AlB2-type TiB2 (P6/mmm): theory against experiment

### Shear modulus
| source | value | notes |
|---|---|---|
| DFT (LDA) | 277.9 GPa | calculated |
| DFT-PBE | 256.1 GPa | calculated |
| PET-OMat-S (machine-learned potential) | 247.1 GPa | calculated |
| hybrid DFT (HSE06) | 280 GPa | calculated |
| DFT-PBEsol | 270 GPa | calculated |
| revTPSS | 275 GPa | calculated |
| PBE0 | 280 GPa | calculated |
| DFT (r2SCAN) | 266.5 GPa | calculated |
| BEEF-vdW | 259 GPa | calculated |
| HSEsol | 289 GPa | calculated |
| r2SCAN+D4 | 275 GPa | calculated |
| PBE+D3 | 276 GPa | calculated |
| rVV10 | 252 GPa | calculated |
| rev-vdW-DF2 | 258 GPa | calculated |
| lab | 263 GPa | - |
| lab | 241 GPa | ceramic, ultrasonic velocity |
| lab | 262.6 GPa | single crystal, 300 K, rectangular parallelepiped resonance |
| lab | 230 GPa | 300 K |

### Poisson's ratio
| source | value | notes |
|---|---|---|
| revPBE | 0.121 | calculated |
| rev-vdW-DF2 | 0.121 | calculated |
| PET-OMat-S (machine-learned potential) | 0.126 | calculated |
| RPBE | 0.121 | calculated |
| PBE0 | 0.121 | calculated |
| HSE06+D3 | 0.112 | calculated |
| DFT-PBE | 0.12 | calculated |
| r2SCAN+D3 | 0.117 | calculated |
| optB86b-vdW | 0.124 | calculated |
| DFT (LDA) | 0.125 | calculated |
| DFT (r2SCAN) | 0.117 | calculated |
| SevenNet-0 (machine-learned potential) | 0.272 | calculated |
| DFT-PBEsol | 0.119 | calculated |
| hybrid DFT (HSE06) | 0.114 | calculated |
| lab | 0.11 | AlB2 type |
| lab | 0.1063 | - |

### Band gap
| source | value | notes |
|---|---|---|
| r2SCAN-L | 0.00 eV | calculated |
| DFT (r2SCAN) | 0.00 eV | calculated |
| OFR2 | 0.00 eV | calculated |
| optB88-vdW | 0.00 eV | calculated |
| DFT (LDA) | 0.00 eV | calculated |
| vdW-DF-cx | 0.00 eV | calculated |
| LAK | 0.00 eV | calculated |
| r2SCAN+SOC | 0.00 eV | calculated |
| DFT-PBE | 0.00 eV | calculated |
| TM | 0.00 eV | calculated |
| hybrid DFT (HSE06) | 0.00 eV | calculated |
| MS1 | 0.00 eV | calculated |
| N12 | 0.00 eV | calculated |
| DFT-PBEsol | 0.00 eV | calculated |
| lab | 0 eV | a metal, no gap |

### Young's modulus
| source | value | notes |
|---|---|---|
| hybrid DFT (HSE06) | 626 GPa | calculated |
| LAK | 611 GPa | calculated |
| r2SCAN+D3 | 617 GPa | calculated |
| B3LYP | 576 GPa | calculated |
| PBE+D3 | 617 GPa | calculated |
| DFT (r2SCAN) | 596 GPa | calculated |
| HSEsol | 647 GPa | calculated |
| SevenNet-0 (machine-learned potential) | 351.7 GPa | calculated |
| DFT-PBE | 575.5 GPa | calculated |
| DFT (LDA) | 626.6 GPa | calculated |
| PET-OMAD-S (machine-learned potential) | 555.1 GPa | calculated |
| PBE0 | 627 GPa | calculated |
| rev-vdW-DF2 | 581 GPa | calculated |
| SCAN | 603 GPa | calculated |
| lab | 530 GPa | hexagonal |
| lab | 560 GPa | hexagonal |

### Density
| source | value | notes |
|---|---|---|
| r2SCAN+rVV10 | 4.54 g/cm³ | calculated |
| DFT-PBEsol | 4.592 g/cm³ | calculated |
| revTPSS | 4.58 g/cm³ | calculated |
| DFT-PBE | 4.492 g/cm³ | calculated |
| DFT (r2SCAN) | 4.52 g/cm³ | calculated |
| lab | 4.45 g/cm³ | ceramic |
| lab | 4.5 g/cm³ | hexagonal, hP3 |
| lab | 4520 kg/m³, or 4.52 g/cm³ | hexagonal |

### C13
| source | value | notes |
|---|---|---|
| rVV10 | 107 GPa | calculated |
| DFT-PBEsol | 110.5 GPa | calculated |
| PBE+D3 | 113 GPa | calculated |
| optB86b-vdW | 109 GPa | calculated |
| DFT-PBE | 102.5 GPa | calculated |
| BLYP | 94.3 GPa | calculated |
| PET-OMat-S (machine-learned potential) | 98.97 GPa | calculated |
| PBE0 | 110 GPa | calculated |
| SCAN | 107 GPa | calculated |
| DFT (LDA) | 121 GPa | calculated |
| revPBE+D3 | 114 GPa | calculated |
| DFT (r2SCAN) | 102.5 GPa | calculated |
| MS2 | 104 GPa | calculated |
| HSE06+D3 | 117 GPa | calculated |
| lab | 93 GPa | single crystal, dynamic resonance |
| lab | 99 GPa | hexagonal |
| lab | 98.4 GPa | single crystal, 300 K, rectangular parallelepiped resonance |
| lab | 95.25 GPa | single crystal, 300 K |

### C12
| source | value | notes |
|---|---|---|
| r2SCAN+D4 | 67 GPa | calculated |
| DFT (LDA) | 77.6 GPa | calculated |
| HSE06+D3 | 69.5 GPa | calculated |
| PET-OMAD-S (machine-learned potential) | 61.73 GPa | calculated |
| SevenNet-0 (machine-learned potential) | 210.3 GPa | calculated |
| SevenNet-l3i5 (machine-learned potential) | 154.7 GPa | calculated |
| RPBE | 65.2 GPa | calculated |
| hybrid DFT (HSE06) | 67.52 GPa | calculated |
| PBE0 | 79.5 GPa | calculated |
| LAK | 61.6 GPa | calculated |
| DFT-PBEsol | 71.13 GPa | calculated |
| HSEsol | 73.5 GPa | calculated |
| DFT-PBE | 68.43 GPa | calculated |
| DFT (r2SCAN) | 66.8 GPa | calculated |
| lab | 49 GPa | by resonant ultrasound spectroscopy, on a single crystal |
| lab | 48 GPa | single crystal, dynamic resonance |
| lab | 56.5 GPa | single crystal, 300 K, rectangular parallelepiped resonance |
| lab | 48.98 GPa | single crystal, 300 K |

### Volume
| source | value | notes |
|---|---|---|
| TM | 8.434 Å³/atom | calculated |
| HSEsol | 8.266 Å³/atom | calculated |
| BEEF-vdW | 8.54 Å³/atom | calculated |
| hybrid DFT (HSE06) | 8.393 Å³/atom | calculated |
| PBE+SOC | 8.569 Å³/atom | calculated |
| revPBE+D3 | 8.14 Å³/atom | calculated |
| r2SCAN0 | 8.36 Å³/atom | calculated |
| PBE0 | 8.38 Å³/atom | calculated |
| AM05 | 8.352 Å³/atom | calculated |
| DFT (LDA) | 8.183 Å³/atom | calculated |
| DFT (r2SCAN) | 8.511 Å³/atom | calculated |
| DFT-PBEsol | 8.376 Å³/atom | calculated |
| DFT-PBE | 8.562 Å³/atom | calculated |
| MS1 | 8.548 Å³/atom | calculated |
| lab | 8.59 Å³/atom | diffraction |
| lab | 8.55 Å³/atom | diffraction |

### C66
| source | value | notes |
|---|---|---|
| vdW-DF3-opt2 | 293 GPa | calculated |
| BLYP | 268 GPa | calculated |
| hybrid DFT (HSE06) | 318 GPa | calculated |
| DFT (r2SCAN) | 304 GPa | calculated |
| DFT-PBE | 290 GPa | calculated |
| r2SCAN+D4 | 312 GPa | calculated |
| DFT-PBEsol | 302 GPa | calculated |
| RPBE | 280 GPa | calculated |
| revTPSS | 307 GPa | calculated |
| BEEF-vdW | 292 GPa | calculated |
| DFT (LDA) | 313 GPa | calculated |
| PBE0 | 312 GPa | calculated |
| r2SCAN0 | 319 GPa | calculated |
| revPBE | 283 GPa | calculated |
| lab | 302.7 GPa | resonant ultrasound spectroscopy |
| lab | 299 GPa | single crystal, 300 K, rectangular parallelepiped resonance |

### Entropy at 300 K
| source | value | notes |
|---|---|---|
| DFT-PBE | 27.94 J/(K mol TiB2) | calculated |
| DFT (r2SCAN) | 27.59 J/(K mol TiB2) | calculated |
| DFT-PBEsol | 26.92 J/(K mol TiB2) | calculated |
| PET-OMAD-S (machine-learned potential) | 27.93 J/(K mol TiB2) | calculated |
| lab | 28.45 J/(mol K) | standard entropy, 298 K |
| lab | 28.48 J/(mol K) | standard entropy, 298.15 K, adiabatic calorimetry |